Computed values

formula & space group & system & lab value & method & remark & result \\
\hline
titanium trisulfide (TiS$_{3}$) & P2$_{1}$/m & under +3% shear between [010] and [001] & unstrained TiS3 (P21/m): hole mass 0.95 m_e (along b, nano-ARPES) & r2SCAN+D3(BJ) & doubtful & hole eff. mass (directional harmonic avg.) 0.697 m₀ \\
(10$\bar{1}$1) Nb$_{6}$Cr$_{7}$ surface & R$\bar{3}$m & film thickness 8.3 Å & - & r2SCAN & - & vacuum work function 3.91 eV \\
Sc$_{4}$ZrCu$_{5}$ & P4/mmm & neutral Sc-on-Zr antisite ($\mathrm{Sc_{Zr}}$), 40-atom supercell, referenced to the pure elements & - & r2SCAN+D3(BJ) & doubtful: it includes the strain energy of another functional's geometry & ΔE$_{f}$ -0.36 eV \\
CuGaSeS & I212121 & - & CuGaSeS (I-42d): optical gap 1.92 eV (absorption), band gap 2.08 eV (experimental value quoted from Samanta) & HSE06 & - & theoretical smallest direct gap 1.74 eV; theoretical E$_{gap}$ with SO coupling 1.72 eV \\
BaYNO & P4/mmm & - & - & SevenNet-0 (machine-learned potential) & - & lowest zone-center optical phonon frequency (negative if imaginary) -286.3 cm^-1 \\
KHg$_{4}$Bi$_{3}$ & P4/mmm & - & - & WC & - & V/N 30.6 Å^3/atom \\
tetragonal bismuth oxybromide & P4/nmm & - & density 8.082 g/cm³ (tetragonal, E0_1 type) & r2SCAN+rVV10 & - & G-modulus 27.6 GPa; elastic modulus 68.4 GPa; ν 0.24; density ρ 8.08 g/cm^3; modulus of hydrostatic compression 31.1 GPa; A$_{U}$ 2.6 \\
Ca$_{4}$AuSn$_{3}$ & P4/mmm & - & - & r2SCAN & - & Fermi-level density of states 0.38 per eV per atom \\
zircon-type lutetium orthovanadate & - & substitutional Te on the vanadium site ($\mathrm{Te_{V}}$), 1-in-8 replacement & - & r2SCAN+rVV10 & - & net μ$_{spin}$ per cell 1 μ_B; largest local spin magnetic moment μ$_{spin}$ 0.161 μ_B \\
Zr4FeRh & I422 & - & - & r2SCAN & - & real part of the dielectric constant at a wavelength of 633 nm -6.1; imaginary part of the dielectric constant at a wavelength of 633 nm 22 \\
SbS glass (atomic ratio Sb:S = 19:81) & - & - & - & r2SCAN+rVV10 & a learned potential made the glass; this method failed its lab check; its conductivities tend to be low & thermal conductivity (Allen-Feldman, 600 K) 0.161 W/(m K) \\
Ca$_{4}$Ni$_{4}$Si$_{3}$ & Cmcm & - & - & r2SCAN & - & CIE 1976 lightness 76; color coordinate a* 5; CIELAB b* 3; CIELAB chroma 6 \\